DFT results

When Na3MgSbTe (R3m) is calculated with an optimally tuned hybrid with spin-orbit coupling, the calculated band-gap energy is 2.24 eV. When sphalerite zinc telluride (biaxial ε_∥ = -1.5%, (001) plane) is calculated with DFT (LDA), the calculated band-gap energy is 1.12 eV. In experiments on unstrained ZnTe (F-43m), the band gap is 2.26 eV (bulk). When Sn₂IrCa (#63) is calculated with PBEsol with the coupling to phonons, the Sommerfeld constant γ is 4.52 mJ/(mol K²). When Rh₃ThB (#221) is calculated with phonons alone in r²SCAN, at 300 K, the electronic mean free path ℓ at room temperature calculated with r²SCAN is 68.7 nm. We ran DFT-r2SCAN on ZnCaNF (#166) and found that its cell volume per atom is 12.7 A^3/atom. We ran DFT-PBEsol on Ti2CN (P4/mmm) (1 + 1 superlattice) and found that its intrinsic resistivity at 300 K is 14.0 micro-ohm cm. When HgMg (#221) is calculated with PET-OMAD-S (machine-learned potential), the cell volume per atom is 20.3 A^3/atom. Experiment gives it a volume of 20.35 Å³/atom (diffraction). We ran r²SCAN+D3(BJ) on GeSSe (#156) and found that its ΔH_f is -0.25 eV per atom. When AuCuGe2 (P-3m1) is calculated with DFT-PBEsol, the lowest zone-centre optic mode frequency (negative when imaginary) is 73.32 cm^-1, the phonon-limited basal-plane resistivity at room temperature is 14.35 micro-ohm cm, the 300 K lattice-scattering resistivity along c is 20.59 micro-ohm cm, the electron-phonon interaction constant lambda is 0.763 and the average distance an electron travels between collisions at room temperature is 6.201 nm. When PdTl₂SiS₄ (#140) is calculated with r²SCAN+rVV10, the net spin moment is 0.00 μ_B/atom. We ran DFT-r2SCAN on GaCa₂SiC₆ (#187) and found that its cell volume per atom is 13.7 A^3/atom. When Eu₂BaSiO₅ (#140) is calculated with r²SCAN, at 300 K with vibrations, the mean atomic volume at room temperature (r²SCAN, lattice vibrations included) is 14.90 A^3/atom. When AlGa₅P₅As (#8) (at p = 0.5 GPa) is calculated with HSE06@PBE, the calculated smallest direct gap is 1.625 eV. When LaMgPd2 (Fm-3m) is calculated with r²SCAN+rVV10, the cell volume per atom is 20.9 A^3/atom. We ran DFT-r2SCAN on CrO3 (Ama2) and found that its density is 2.82 g/cc and its cohesive energy is 4.64 eV per atom. In experiments on CrO3 (Ama2), the density is 2.8 g/cm³ and the cohesive energy is 1733.6 kJ/mol (298 K). When Ti3HgH3 (Pm-3n) (double counting: fixed, kelvin: 600) is calculated with PBEsol+DMFT at 600 K with a fixed double counting, paramagnetic, the DMFT spectral gap in the paramagnetic state is 0.0 eV, the mass renormalisation factor within DMFT is 1.4, the DMFT electronic specific heat coefficient per formula unit is 26.9 mJ/(mol K²), the largest long-lived local moment of the paramagnet along a single axis from dynamical mean-field theory is 0.3 μ_B and the largest instantaneous local magnetic moment along one axis from DMFT is 1.68 μ_B. When PbO₃H₃ (#1) is calculated with DFT-r2SCAN, the density is 5.95 g/cc, the decomposition energy (negative if stable) is 9 meV per atom and the cohesive energy is 3.68 eV per atom. We ran DFT-r2SCAN on Cs₂PdBr₄ (cesium tetrabromopalladate(II)) (#123) and found that its density is 3.83 g/cc, its decomposition energy (negative if stable) is -22 meV per atom and its cohesive energy is 2.93 eV per atom. When Ru₂Y₄Sb₃ (#164) is calculated with a learned potential, which relaxed it where DFT didn't, the V (MLIP-relaxed) is 25.80 A^3/atom, the formation energy E_f from a purely MLIP-based relaxation is -0.845 eV per atom and the ΔE_hull from MLFF-only structural relaxation is 156 meV per atom. When L12 Co₃Ta (#221) (+2% [001] uniaxial strain) is calculated with EAM (force field), the strain energy E_s is 2.093 meV per atom and the applied uniaxial stress (σ > 0 for tension) is 2.719 GPa. When pyrite-type zinc diselenide (#205) is calculated with r²SCANh, the ΔH_f is -0.47 eV per atom. We ran DFT-r2SCAN on HfSiC2 (R3m) (-1% uniaxial strain along [0001]) and found that its strain energy E_s is 1.399 meV per atom and its applied uniaxial stress (σ > 0 for tension) is -3.397 GPa. When Nb₄CN₃ (#123) is calculated with PET-OMAD-S (machine-learned potential), the bulk modulus is 305 GPa. We ran PET-OMat-S (machine-learned potential) on B19 IrW (#51) (biaxial ε_∥ = -0.75%, (001) plane) and found that its strain energy E_s is 3.446 meV per atom and its average in-plane stress (tensile positive) is -4.958 GPa. When TlCsF₂ (#14) is calculated with r²SCAN+rVV10, the density is 6.53 g/cc, the decomposition energy (negative if stable) is 36 meV per atom and the cohesive energy is 3.60 eV per atom. When V₂F₇ (#74) is calculated with r²SCAN+rVV10, the net spin moment is 0.33 μ_B/atom. When FeKRb₂F₅ (#69) is calculated with r²SCAN+U, the maximum local magnetic moment is 3.46 μ_B, the spontaneous magnetization is 0.00 T and the energy of the lowest non-ferromagnetic order relative to the ferromagnetic state is -27 meV per magnetic atom. When Al₂Ca₃Si₄ (#189) is calculated with r²SCAN, from the optical spectrum, the plasma frequency ω_p of the free electrons is 3.85 eV. When CuZr4S8 (R-3m) (no spin) is calculated with DFT-r2SCAN, the ΔH_f is -1.59 eV per atom. When WCsSbO₆ (#46) is calculated with PBEsol, fully quasi-harmonic, the mean linear thermal expansion coefficient at room temperature (full QHA, PBEsol) is 4.9 ×10⁻⁶ K⁻¹. We ran DFT-PBEsol on MoSi2-type Ni₂Ta (+2% strain along the [110] axis, no transverse cell relaxation) and found that its mean nearest-neighbour (NN) spacing is 2.567 Å, its minimum first-shell coordination distance d_min of Ta is 2.567 Å and its d_max from Ta to its first coordination shell is 2.605 Å. When alpha-molybdenum diboride (at p = 4 GPa) is calculated with DFT-PBEsol (remark: without LO-TO splitting), the highest-frequency Γ mode without LO–TO splitting is 879 cm^-1.